Calculated properties

[r2SCAN+rVV10] Ag2ZnBe3Al2Te8 (P-4): cell volume per atom = 26.8 Å^3/atom
[LAK] ScRhPtZn (F-43m, No. 216): cell volume per atom = 15.9 Å^3/atom
[r²SCAN] Zn₄HfN₄ (Pnma, No. 62): cell volume per atom = 12.0 Å^3/atom
[r²SCAN] MnNiAl2 (P4/mmm): cell volume per atom = 12.7 Å^3/atom
[rVV10] α-Bi₂SeO₅ (Aem2, No. 39), -1.6% biaxial strain in the (100) plane: cell volume per atom = 16.1 Å^3/atom [experimental value: unstrained Bi2SeO5 (Aem2): volume 15.91 Å³/atom (293 K, diffraction)]
[r²SCAN] Hf5Ru4Al (P4/mmm): cell volume per atom = 17.2 Å^3/atom
[r2SCAN+SOC] RbGaP (C2/m, No. 12): cell volume per atom = 25.6 Å^3/atom
[r2SCAN+rVV10] LaGdO₂Br₂ (P4mm, No. 99): cell volume per atom = 20.6 Å^3/atom
[PBE0] ordered MgZn₀.₇₅Hg₀.₂₅As (P1, No. 1): cell volume per atom = 21.4 Å^3/atom
[AM05] ordered In₀.₂Ga₀.₈P₀.₆Sb₀.₄ (R3m, No. 160), +3% biaxial strain in the (0001) plane: cell volume per atom = 25.7 Å^3/atom
[GGA-PBEsol] Mg₂Ir₂B (Immm, No. 71): cell volume per atom = 14.3 Å^3/atom
[r2SCAN+rVV10] PdSn4Te4 (P-43m): cell volume per atom = 30.1 Å^3/atom
[r²SCAN] InGe3N5 (P-6m2): cell volume per atom = 11.6 Å^3/atom
[HSE] SrSnZr2O6 (R3), at 4 GPa: cell volume per atom = 14.2 Å^3/atom
[PET-OMat-S (machine-learned potential)] CuPt₂Zn (I-4m2, No. 119): cell volume per atom = 14.4 Å^3/atom
[r²SCAN] ZrAgZnIn (Pmmm, No. 47): cell volume per atom = 19.1 Å^3/atom
[r²SCAN] Cu2TiO4 (P1): cell volume per atom = 10.2 Å^3/atom
[r²SCAN] Hf4CoSi (P4/mcc): cell volume per atom = 18.2 Å^3/atom
[r²SCAN] CuVMo₂N₄ (P-6m2, No. 187): cell volume per atom = 10.1 Å^3/atom
[r²SCAN] NbVIr₂Ge₂ (Pm, No. 6): cell volume per atom = 17.1 Å^3/atom
[CHGNet 0.3.0 (machine-learned potential)] ordered Mg₀.₅Zn₀.₅Te (Pmc2₁, No. 26): cell volume per atom = 31.8 Å^3/atom
[HSE12s] Sc₃CoGa₃Ge₂ (P-62m, No. 189), +0.75% uniaxial strain along [1-100]: cell volume per atom = 16.7 Å^3/atom
[r²SCAN] TmNiGa4 (Cmcm): cell volume per atom = 16.4 Å^3/atom
[r²SCAN] SrMgZn₁₁ (C2/m, No. 12): cell volume per atom = 16.5 Å^3/atom